First-principles data

Crystal; Symmetry; Case; observed; Functional; Paramagnet's gap by DMFT [eV]; Mass enhancement by DMFT; Electronic heat capacity coefficient γ by DMFT, per formula unit [mJ/(mol K²)]; Paramagnet's largest lasting local moment along one axis by DMFT [μB]; Largest instantaneous local moment along one axis by DMFT [μB]
CoSi; P21/c, monoclinic; double counting: fixed, bands: pbesol, kelvin: 600; CoSi (P213): Sommerfeld coefficient = 1 mJ/(mol K²) (at a low temperature, from the heat capacity, on a single crystal); PBEsol+DMFT at 600 K with a fixed double counting, paramagnetic; 0.0; 1.26; 0.6; 0.00; 1.32